formula & space group & case & functional & remark & result & lab value \\
\hline
C$_{24}$H$_{19}$NO$_5$S & P1 & - & r²SCAN+rVV10 & - & stiffness matrix element C$_{45}$ 3.0 GPa; stiffness matrix element C$_{46}$ -1.7 GPa; stiffness matrix element C$_{56}$ -2.8 GPa & - \\
Ca$_2$AlRuO$_6$ & P4/mmm & - & r²SCAN with spin–orbit coupling & - & magnetocrystalline anisotropy coefficient 0.26 MJ/m³; MAE 0.17 meV per magnetic atom & - \\
BaRu$_2$AsP & I4mm & arsenic-site lead, sublattice concentration 1/5 & HSE12s & - & near-Fermi-level density of states (DOS, window half-width ≈ 0.4 eV) 0.272 states/eV per atom & - \\
Rb$_3$TlO$_3$ & P2$_1$/c & electron transport & HSE06 with spin–orbit coupling & - & absolute Seebeck coefficient S(T = 600 K) at doping level N = 1e+18 cm⁻³ -484 μV/K; absolute Seebeck coefficient S(T = 600 K) at doping level N = 1e+19 cm⁻³ -289 μV/K; absolute Seebeck coefficient S(T = 600 K) at doping level N = 1e+20 cm⁻³ -118 μV/K & - \\
SrAu$_3$Ga$_2$ & C2/m & - & r²SCAN & - & theoretical energy band gap 0.0 eV & - \\
Ag$_3$Au$_3$Ge$_{10}$P$_{12}$(21$\bar{3}$1) surface & R3m & - & r²SCAN+rVV10 & - & surface energy γ 0.8 J/m^2 & - \\
LaAl$_{0.5}$Y$_{0.5}$O$_3$/BaHf$_{0.25}$Ti$_{0.75}$O$_3$ heterostructure, pseudomorphic on BaHf$_{0.25}$Ti$_{0.75}$O$_3$(001) & - & - & a dielectric-dependent hybrid with spin–orbit coupling & - & hole barrier from LaAl$_{0.5}$Y$_{0.5}$O$_3$ into BaHf$_{0.25}$Ti$_{0.75}$O$_3$ -0.077 eV; theoretical bandgap of LaAl$_{0.5}$Y$_{0.5}$O$_3$ 6.708 eV; theoretical bandgap of BaHf$_{0.25}$Ti$_{0.75}$O$_3$ 3.423 eV & - \\
Ti2IrAl3 & R-3m & - & SevenNet-0 (machine-learned potential) & - & elastic stiffness coefficient c$_{44}$ 44.41 GPa; VRH Poisson's ratio 0.350; v$_L$ (polycrystal) 5.527 km/s; isotropic aggregate V$_S$ 2.655 km/s; Θ$_D$ (elastic) 355.5 K & - \\
ScTiPdPt & F$\bar{4}$3m & - & r²SCAN & - & partial DOS of Sc 3d states at E$_F$ per eV and Sc atom 0.67; partial DOS of Ti 3d states at E$_F$ per eV and Ti atom 2.02; partial DOS of Pd 4d states at E$_F$ per eV and Pd atom 0.32; partial DOS of Pt 5d states at E$_F$ per eV and Pt atom 0.32 & - \\
MgZnSe$_2$ & I$\bar{4}$2d & temperature: 300, mass of: Zn, mass: 24.3 & Boltzmann equation in PET-MAD, on a structure that the potential relaxed and DFT didn't, with Zn's mass set to 24.3 & - & MLIP-BTE ⟨κ$_l$⟩ at 300 K with one element assigned a different mass 22.13 W/m·K; κ$_L$ along the highest-κ$_L$ direction with one element's mass modified (BTE, MLIP, 300 K) 22.44 W/m·K; lowest directional κ$_L$ at 300 K from the phonon Boltzmann transport equation using a machine-learning interatomic potential, with one element's mass modified 21.52 W/m·K; lattice thermal conductivity anisotropy ratio κ$_{max}$/κ$_{min}$ at 300 K (BTE, machine-learned potential, one element's mass changed) 1.04; isotopically pure κ$_{lat}$ at 300 K (orientational average, phonon BTE, machine-learned force field, mass substitution on one element) 23.76 W/m·K; mean frequency-normalised phonon broadening at 300 K from Boltzmann transport using an ML force field with one element's atomic mass artificially changed 0.72 % & - \\
IrPtB & Fdd2 & 193Ir Mössbauer parameters & r²SCAN & - & Ir IS vs. Ir metal -0.40 mm/s & - \\
Mg5Cu4 & C2/m & - & r²SCAN & - & unscreened Drude plasma energy 7.08 eV; lowest of the three principal unscreened plasma energies 6.73 eV; lowest plasmon energy 12.34 eV; plasmonic FOM (−Re ε/Im ε) at 633 nm 0.67; solar absorptance α$_s$ (opaque) 23 %; T$_{lum}$ (film thickness 10 nm) 19 % & - \\
Sr$_2$YGa$_2$S$_6$F & P$\bar{4}$2$_1$m & - & r²SCAN+U ΔSCF, scaled to measurement & in a strongly distorted host & estimated position of the lowest-energy 4f–5d absorption of trivalent cerium 2.84 eV & - \\
BaAg$_4$As$_2$ & P4$_2$/mnm & arsenic-site sulfur, sublattice concentration 1/8 & r²SCAN+SOC & doubtful: it includes the strain energy of another functional's geometry & ΔE$_{sub}$ -0.8 eV & - \\
In5Ga2Bi5 & C2/m & - & r²SCAN+rVV10 & - & Bi 6s orbital occupancy per atom 1.8; occupied Bi 6s band centre relative to E$_F$ -10.69 eV; Bi 6p orbital occupancy per atom 3.0; occupied Bi 6p band centre relative to E$_F$ -2.77 eV & - \\
Sc$_2$NiPtSb$_2$ & Pm & - & r²SCAN shifted to the HSE06 gap with spin–orbit coupling & - & theoretical optical absorption onset relative to E$_g$ 1.01 eV; direct absorption edge (α = 10 μm⁻¹) 1.54 eV; direct contribution to the absorption coefficient at 589 nm 30 per μm; ideal solar conversion efficiency of a 0.5 micron thick PV cell without phonon-assisted absorption 0.9 % & - \\
Na$_2$TlSbI$_6$ & R3 & neutral iodine monovacancy (site 2 of 2), relative to the pure elements, supercell of 30 atoms & r²SCAN & - & E$_{form}$ 2.0 eV & - \\
BaBe(PO$_4$)F & Cc & - & r²SCAN & signs depend on the cell's orientation & electronic contribution to the electro-optic coefficient r33 -0.57 pm/V; electronic contribution to the electro-optic coefficient r53 0.46 pm/V; electronic contribution to the electro-optic coefficient r23 0.34 pm/V; electronic contribution to the electro-optic coefficient r62 -0.65 pm/V; electronic contribution to the electro-optic coefficient r21 -0.65 pm/V; electronic contribution to the electro-optic coefficient r31 0.46 pm/V & - \\
Fm-3m LaSe(100) on Fm-3m TbTe(100) & - & - & r²SCAN+rVV10 & - & W$_{sep}$ 1.22 J/m^2; shortest interatomic distance across the interface 2.87 Å; work function difference (LaSe minus TbTe) -1.01 eV & - \\
Cs$_2$CaZn$_2$S$_4$ & C2/m & at the lattice parameters of Cs$_2$CaCd$_2$S$_4$ & r²SCAN & - & ⟨d$_{NN}$⟩ 2.670 Å; ⟨d⟩ from the Zn site to its 4 NNs 2.425 Å & - \\
ScTaO$_4$ & I4$_1$md & at the lattice parameters of IrTaO$_4$ & r²SCAN & - & softest optical mode frequency at q = 0 (negative if unstable) 94.29 cm-1; relative permittivity ε$_r$ (electronic contribution, averaged over directions) 4.766; mean long-wavelength refractive index 2.183; birefringence (n$_e$ − n$_o$) 0.064 & - \\
C6H16Cl2N2O3 & P21 & - & r²SCAN & - & r2SCAN band gap without spin-orbit coupling 5.92 eV & - \\
La2W3O12 & P-421m & - & r²SCAN0 & without LO-TO splitting & ω$_{max}$(Γ) 1037 cm-1 & La2W3O12 (alpha, modulated scheelite-type, C2/c): highest zone-centre phonon = 950 cm⁻¹ (powder, 300 K, Raman scattering) \\
MnCo$_5$Ga$_2$ & P4/mmm & gap: HSE06, wavelength: 193, period: 100, width: 30, height: 150 & an index that was given by hand & with an index that was given by hand & WGP extinction ratio at 193 nm 18.6 dB; transmission of the wire grid at 193 nm 28 %; refractive index n of the film at 193 nm 1.52; 193 nm k value of the film 1.95 & - \\